r2SCAN+U run on TiV7O12 [P1] finished: C11 = 324 GPa, C12 = 168 GPa, C13 = 144 GPa, C22 = 362 GPa, C23 = 144 GPa, C33 = 356 GPa
r2SCAN run on Zn22Pu3 [#141] finished: largest sphere-integrated spin magnetisation = 5.05 μB, energy change from the most favourable altermagnetic order to the most favourable competing order = -23 meV per magnetic atom
r2SCAN run on Mn3Sc2Si [#194] finished: DOS(E_F) = 0.73 per eV per atom
r2SCAN run on GaAgGe2O6 [#15] finished: volume per atom = 14.0 Å³ per atom
rVV10 run on C6H12Cl2HgN4Te3 [#2] finished: volume per atom = 13.9 Å³ per atom
HSE06 run on NaCeP2S6 [P-1] finished: theoretical direct gap E_g^dir = 3.60 eV
r2SCAN with HSE06 band edges run on TaBaF7 [#205], S_F, site 24d at 0.05 0.12 0.26 (remark: further charges may be stable) finished: no. of unpaired electrons for defect charge +3 = 0.00, no. of unpaired electrons for defect charge +1 = 0.00, no. of unpaired electrons for defect charge 0 = 1, no. of unpaired electrons for defect charge -1 = 0.00
r2SCAN run on CdRh2O4 [Fd-3m] finished: modulus of rigidity = 43.9 GPa, E = 122 GPa, Poisson's ratio = 0.39, calculated density = 7.46 g cm⁻³, B = 189 GPa, elastic anisotropy (universal index) = 0.69
r2SCAN run on Ba2InGa3Al4 [P-4m2], (100) surface, ending in BaGa2Al2 over BaInGaAl2 and, on the other side, ending in BaInGaAl2 over BaGa2Al2 finished: mean E_surf = 0.77 J m⁻², mean surface stress (f_xx + f_yy)/2 (tension positive) = 1.2 N/m
r2SCAN run on MoCa2O5 [#5] finished: longitudinal piezoelectric e constant maximised over direction = 0.62 C m⁻², maximum longitudinal piezoelectric coefficient d_33* = 11.1 pC/N, largest piezoelectric shear constant d = 13.1 pC/N, hydrostatic d coefficient magnitude = 3.7 pC/N, largest longitudinal piezoelectric voltage constant = 164 mV m/N, maximum thickness-mode electromechanical coupling coefficient k_t² = 6.1 %
r2SCAN+rVV10 with HSE06 band edges run on Pnma Ca2Ge(011) on I41/amd TiO2(101) finished: valence band offset ΔE_v (positive if lower in the substrate) = 2.95 eV, conduction band offset ΔE_c (positive if lower in the substrate) = 0.05 eV
PET-OMAD-S (machine-learned potential) run on BeMgPH [#156] finished: compression modulus = 68 GPa
r2SCAN+rVV10 run on Mn2SiSe4 [#62] finished: max. atomic moment = 4.39 μB, magnetization = 0.00 T, energy of the lowest non-ferromagnetic order relative to the ferromagnetic state = -63.1 meV per magnetic atom
HISS run on VCa2O3 [#71], +0.8% uniaxial strain along [010] finished: net magnetic moment μ = 0.00 μB per atom
r2SCAN+rVV10 with HSE06 band edges run on Cmcm YGe(111) on Fm-3m CaO(100) (remark: this method failed a lab check: a barrier's change between two metals on one substrate) finished: n-type SBH = 1.81 eV, p-type SBH = 3.50 eV
r2SCAN run on BaAl3 [P63/mmc] finished: perceptual lightness L* = 79, a* = 0.00, CIELAB yellow-blue coordinate b* = -1, CIE 1976 a,b chroma = 1
r2SCAN run on KBrO3 [#160] finished: volume per atom = 16.9 Å³ per atom; vs experiment: volume 16.95 Å³/atom (diffraction)
PBEsol run on Gd2BaO3 [#164] (remark: not the ground state) finished: elastic modulus C13 = 78.82 GPa, elastic modulus C33 = 190.9 GPa, elastic modulus C44 = 82.24 GPa, largest local magnetic moment (spin contribution) = 6.700 μB, ν (Hill average) = 0.241, longitudinal sound speed in the polycrystalline material = 4.948 km s⁻¹
r2SCAN run on MoN [P63/mmc] finished: calculated density = 9.14 g cm⁻³, E_coh per atom = 5.71 eV per atom, DOS at E_F = 0.344 per eV per atom; vs experiment: MoN (phase not stated): density 9180 kg/m³
r2SCAN with HSE06 band edges run on CdBeSi2P4 [#82], H_i, in the growth that favours it most finished: formation energy at the VBM for charge state +1 = 0.60 eV, formation energy at the VBM for charge state -1 = 3.38 eV
r2SCAN+rVV10 shifted to the HSE06 gap run on C11H12ClO4P [P-1] finished: refractive index in the long-wavelength limit = 1.75, ε_inf = 3.05, n(589 nm) = 1.80, long-wavelength birefringence = 0.347, double refraction for 589 nm light = 0.414, Abbe coefficient = 19
r2SCAN run on Al2AuCa [#63] finished: formation energy per atom = -0.62 eV per atom
HSE06 run on Sr9Ge5 [P63/m] finished: theoretical bandgap energy = 0.35 eV
r2SCAN+rVV10 run on Bi2AuK4Cs [#194] finished: electric field gradient (EFG) V_zz at cesium nuclei = 3.96 ×10²¹ V/m², quadrupole asymmetry parameter for cesium = 0.00, magnitude of the Cs quadrupole coupling constant = 0.328 MHz, position of the highest-frequency peak in the cesium NQR spectrum = 0.070 MHz, electric field gradient (EFG) V_zz at bismuth nuclei = 36.6 ×10²¹ V/m², quadrupole asymmetry parameter for bismuth = 0.00
r2SCAN run on In4Hf3 [#127] finished: Drude plasma energy ħΩ_p = 2.18 eV, square root of the mean-square Fermi velocity = 2.36 ×10⁵ m/s, figure of merit ρ_0λ = 27.7 ×10⁻¹⁶ Ω m², min. plasma freq. = 2.01 eV, maximum plasma energy ħω_p = 2.47 eV, figure of merit ρλ along the optimal transport axis = 24.1 ×10⁻¹⁶ Ω m²
PBEsol run on SnMg3Se2Te2 [#160], +1.2% biaxial strain in the (11-20) plane finished: volume per atom = 24.9 Å³ per atom
r2SCAN+rVV10 run on C5H11CuNO7S [#4] finished: slope of E_g versus pressure = 20.8 meV/GPa, theoretical band gap volume deformation potential = -0.46 eV, theoretical direct-gap volume deformation potential a_V = -0.53 eV, B = 22.2 GPa
r2SCAN run on PtFeNb6 [#200] finished: largest sphere-integrated spin magnetisation = 2.64 μB
r2SCAN+rVV10 run on NbSBr3 [#15] finished: m_e* (⊥ ab) = 1.3 m_0, electron m* (∥ a) = 13 m_0, effective electron mass in the b direction = 14 m_0
PET-OMat-S (machine-learned potential) run on Al5N2P3 [#44] finished: softest optical mode frequency at q = 0 (negative if unstable) = 116.5 cm⁻¹
r2SCAN run on Cr2PdS4 [#227] finished: quadrupole asymmetry parameter for sulfur = 0.00, magnitude of the S quadrupole coupling constant = 7.19 MHz, position of the highest-frequency peak in the sulfur NQR spectrum = 3.59 MHz
r2SCAN run on Ni5Pt6Zn [Immm] finished: electric field gradient (EFG) V_zz at zinc nuclei = -1.63 ×10²¹ V/m², quadrupole asymmetry parameter for zinc = 0.18, magnitude of the Zn quadrupole coupling constant = 4.82 MHz, position of the highest-frequency peak in the zinc NQR spectrum = 1.44 MHz